Formula & Space group & System & Theory & Remark & Result & lab value \\
\hline
rhombohedral Cu2IrNiSc4 & R-3m, No. 166 & - & DFT-r2SCAN & - & bulk modulus 118 GPa & - \\
monoclinic Al4PdIr & C2/m, No. 12 & - & DFT-r2SCAN & - & mean Bader basin volume (Ir) 31.3 Å³; mean Bader basin volume (Pd) 24.9 Å³; mean Bader basin volume (Al) 7.4 Å³ & - \\
triclinic C2H24Co2N22O8 & P-1, No. 2 & - & r²SCAN + SOC & - & r2SCAN gap with the coupling 2.22 eV & - \\
orthorhombic Cu3SbS3 & P2_12_12_1, No. 19 & - & DFT-r2SCAN & - & energy above hull 39 meV/atom; cohesive energy 3.57 eV/atom; density 5.06 g/cm³; formation energy with spin-orbit coupling -0.267 eV/atom & Cu3SbS3 (P21/c): formation enthalpy -189.3 kJ/mol (powder, 298 K, EMF with solid electrolyte); Cu3SbS3 (skinnerite, monoclinic, P21/c): density 5.07 g/cm³ (single crystal) \\
rhombohedral PuY3Cs3O8 & R-3m, No. 166 & - & DFT-HSE06 & - & calculated least direct gap 3.20 eV & - \\
tetragonal KCsPo & P4/nmm, No. 129 & - & r²SCAN+rVV10 & - & mean electron mass 0.24 electron masses & - \\
rhombohedral In2Hf2N & R-3m, No. 166 & at 4 GPa & HSE12 & - & calculated band gap 0.0 eV & - \\
orthorhombic Ru5MnV6 & Immm, No. 71 & - & DFT-r2SCAN & - & plasma frequency 4.34 eV; rms Fermi velocity 3.21 ×10⁵ m/s; resistivity times mean free path 9.41 ×10⁻¹⁶ Ω m²; lowest plasma frequency 4.16 eV; highest plasma frequency 4.56 eV; resistivity times mean free path along best axis 8.39 ×10⁻¹⁶ Ω m² & - \\
orthorhombic Ag2BaGeSe4 & I222, No. 23 & - & r²SCAN+rVV10 and r²SCAN & signs depend on the cell's orientation & piezoelectric stress coefficient (e14) -0.01 C/m²; piezoelectric stress coefficient (e25) 0.13 C/m²; piezoelectric stress coefficient (e36) 0.05 C/m² & - \\
BaRh2GaAs & I4mm & +1% biaxial strain in the (100) plane & DFT-HSE06 & - & calculated band gap 0.0 eV & - \\
RuN2 & Pnnm & Zn substituting for Ru, 1 in 8 & DFT-HSE06 & doubtful: it includes the strain energy of another functional's geometry & substitution energy 0.5 eV & - \\
monoclinic SnK2RbSb3 & Cm, No. 8 & - & r²SCAN+rVV10 & - & nearest neighbours (Sn–Sb) 2.87 Å; nearest neighbours (Sb–Sb) 2.88 Å; nearest neighbours (K–Sn) 3.57 Å; nearest neighbours (K–Sb) 3.60 Å; nearest neighbours (Rb–Sn) 3.63 Å & - \\